[r2SCAN+rVV10] CsTlPaBr₆ in P3̄1c, no. 163: ΔE_hull = 70 meV atom⁻¹, cohesive energy = 3.71 eV/atom, mass per unit volume = 4.77 g/cm³, ΔE_f with SOC = -1.589 eV/atom
[PET-OMat (a learned potential that was trained on PBE), at its own relaxed structure and not DFT's] Ni3Ti-type TiPd₃: mean atomic volume = 15.1 A^3/atom [measured: TiPd3 (Pm-3m): volume 13.94 Å³/atom (diffraction)]
[r2SCAN+U] BaDy2CoO5 in Immm (remark: 4f moments left out): largest local moment = 2.44 Bohr magnetons, saturation magnetisation μ_0M_s = 0.00 T, energy by which FM order is favored over the best competing order = -59 meV per magnetic atom
[DFT-r2SCAN] NiRh₃ in I4/mmm, no. 139: Ni local moment = 0.95 Bohr magnetons